DFT results

* Ni2Ge in P-62m: GGA-PBEsol volume 12 Å^3/atom
* BaFeO3 in P6_3/mmc: r²SCAN+U volume 13 Å^3/atom; vs expt.: BaFeO3 (R3m): volume = 13.08 Å³/atom (293 K, diffraction)
* YbMg2N2 in P-3m1: r²SCAN volume 13 Å^3/atom
* C7H8BrNO2S in P2_1/c: r²SCAN+rVV10 volume 11 Å^3/atom
* ordered MgPbTe0.25S0.75Se in P1: SevenNet-l3i5 (machine-learned potential) volume 25 Å^3/atom
* MgSi2O5 in Cmcm: r²SCAN volume 9 Å^3/atom
* Ba2Sr2Mg4Si3Ge in I4mm: r²SCAN volume 27 Å^3/atom
* TiSn2O6 in P-31m: HSE volume 11 Å^3/atom
* VP2O7 in P-1: r²SCAN+U volume 14 Å^3/atom; vs expt.: volume = 13.61 Å³/atom (293 K, diffraction)
* Sr8MnFe7O24 in Pm-3m: r²SCAN+U volume 11 Å^3/atom
* alpha-chromic oxide: PBE+U volume 10 Å^3/atom; vs expt.: volume = 9.66 Å³/atom (diffraction)
* ZnSnAsP in I2_12_12_1: PET-MAD-S 1.6+D3(BJ) (machine-learned potential) volume 24 Å^3/atom
* Ca3Cu2O4Br2 in I4/mmm: r²SCAN+rVV10 volume 16 Å^3/atom
* SrAgPuS3 in Cmcm: r²SCAN volume 24 Å^3/atom
* silicon(IV) oxide (SiO2) in Ama2, P = 12 GPa: non-SCC DFTB (tight binding) volume 11 Å^3/atom; vs expt.: SiO2 (P3221) at ambient pressure: volume = 12.56 Å³/atom (diffraction)
* YB2C2 in I4/mcm: r²SCAN volume 10 Å^3/atom
* BaCu4TiO(PO4)4 in P4/nmm: r²SCAN+U volume 12 Å^3/atom; vs expt.: BaCu4TiO(PO4)4 (P4212): volume = 12.16 Å³/atom (294 K, diffraction)
* MnSn2F11 in C2: r²SCAN+U volume 13 Å^3/atom
* MgCo4(P2O7)4 in P1: r²SCAN+U volume 11 Å^3/atom
* cupric phosphate (Cu3(PO4)2) in R3: r²SCAN volume 12 Å^3/atom; vs expt.: Cu3(PO4)2 (P-1): volume = 10.82 Å³/atom (diffraction)
* Al4BP5 in R3m: rev-vdW-DF2 volume 19 Å^3/atom
* Ca3Zn3In8 in Immm: r²SCAN volume 24 Å^3/atom
* chalcopyrite BeSiAs2 in I-42d: r²SCAN volume 19 Å^3/atom
* Pt5Cu7 in Cm, +1.5% biaxial strain in the (001) plane: r²SCAN volume 13 Å^3/atom
* Rb2AgTaSe4 in Fddd: r²SCAN+rVV10 volume 32 Å^3/atom
* Sn4SSeTe2 in Cmmm, at 2 GPa: PET-MAD-S 1.6 (machine-learned potential) volume 28 Å^3/atom
* Ca4Mg4SnGe3 in I4mm: GGA-PBEsol volume 24 Å^3/atom
* Zr4PtCu in Cmmm: r²SCAN+rVV10 volume 20 Å^3/atom
* Sc2GeSe4 in C2/m: r²SCAN+rVV10 volume 24 Å^3/atom
* K2Zn3SnP4 in Cm: r²SCAN volume 23 Å^3/atom
* Cs3Tb3NpS8 in R-3m: r²SCAN+rVV10 volume 31 Å^3/atom
* Ta8AlP3 in P422: GAM volume 15 Å^3/atom